Calculated properties

Compound; Space group; System; Functional; Remark; Result; measured
boron nitride; #216; -; SCAN; -; "isotropic shear modulus 407 GPa; isotropic Young's modulus 907 GPa; isotropic Poisson's ratio 0.114; elastic constant C11 830 GPa; elastic constant C12 173 GPa; elastic constant C13 173 GPa"; shear modulus 399 GPa (zincblende, single crystal, Brillouin scattering), Young's modulus 860 GPa (cubic), Poisson's ratio 0.15 (cubic), C11 820 GPa (cubic (c-BN)), C12 190 GPa
BaZrNb₂O₈; #164; -; DFT-r2SCAN; -; "energy above hull 127 meV/atom; cohesive energy 6.76 eV/atom; density 4.12 g/cm³"; -
CoIr5; Cmmm; -; DFT-r2SCAN; -; "density 20.51 g/cm³; energy above competing phases 15 meV/atom; cohesive energy 6.71 eV/atom; states at Fermi level 0.80 per eV per atom"; -
Hg3ZnS2Se2; Cmm2; -3% uniaxial strain along [100], other dimensions held; DFT-r2SCAN; -; "mean distance to the nearest neighbour 2.444 Å; shortest distance from Zn to its first shell of neighbours 2.316 Å; longest distance from Zn to its first shell of neighbours 2.456 Å"; -
epsilon-silver vanadium oxide; -; vanadium vacancy, 4i Wyckoff site with reduced coordinates (0.15, 0, 0.15); r2SCAN with HSE06 band edges; further charges may be stable; "transition level above valence band (+1/-1) 0.24 eV; transition level below conduction band (+1/-1) 1.65 eV"; -
Ag₂Al₂STe₃; #1; P1-type order, 50% pairs of dissimilar atoms; DFT-HSE06; -; energy relative to the C2 order -0.001 meV/atom; -
Ba₈AgSn₂; #12; 119Sn Mössbauer parameters; DFT-r2SCAN; -; "isomer shift against CaSnO3 or SnO2 (Sn) 1.93 mm/s; quadrupole splitting (Sn) 0.36 mm/s; field gradient Vzz (Sn) -3.92 ×10²¹ V/m²; field gradient's asymmetry (Sn) 0.85"; -
Pd₂Cu₂Ag₂Au; #12; -; DFT-r2SCAN; -; mean interband ε2 from 800 to 2500 nm 27; -
Y3B2; Cmmm; -; DFT-r2SCAN; -; volume 21.3 Å³/atom; -
yttrium oxytelluride; #70; -; DFT-r2SCAN; -; "hole mass (along b) 0.37 m_e; hole mass (along c) 1.2 m_e; hole mass (along a) 1.6 m_e"; -
NaPbClF₂; #63; -; r2SCAN shifted to the HSE06 gap; -; "refractive index at long wavelengths 1.79; electronic permittivity 3.20; refractive index at 589 nm 1.83; birefringence at long wavelengths 0.047; birefringence at 589 nm 0.055; Abbe number 30"; -
BaCu₂Zn; #59; -; DFT-r2SCAN; -; "states at the Fermi level per eV per atom of its element (Ba 5d) 1.05; states at the Fermi level per eV per atom of its element (Cu 3d) 0.11; states at the Fermi level per eV per atom of its element (Zn 3d) 0.010"; -
Zr₂CrMn₂Fe; #12; -; DFT-r2SCAN; "doubtful; without LO-TO splitting"; highest zone-center phonon frequency 325 cm-1; -
MgNi₃Rh₃P₄; #187; -; DFT-PBEsol; -; "shear modulus 68 GPa; Young's modulus 185 GPa"; -
NiIn4C2; P-3; no spin; DFT-r2SCAN; -; "density 6.58 g/cm³; cohesive energy 4.25 eV/atom; states at Fermi level 0.272 per eV per atom"; -
MgSb₄Te₇; #164; -; r2SCAN + SOC; The undoped crystal's own electrons and holes change the coefficient by 10 μV/K or more up to 10¹⁸ per cm³ at 300 K, up to 10¹⁹ at 600 K and up to 10²⁰ at 900 K, and the second set's often at heavier doping and lower temperature too. Those values, of which some even have their sign reversed, hang on the gap, and on giving electrons and holes the same relaxation time. r2SCAN can close a real gap. HSE06 gives these bands a gap of 0.12 eV; undoped Seebeck coefficient (a, 300 K) -34 μV/K; -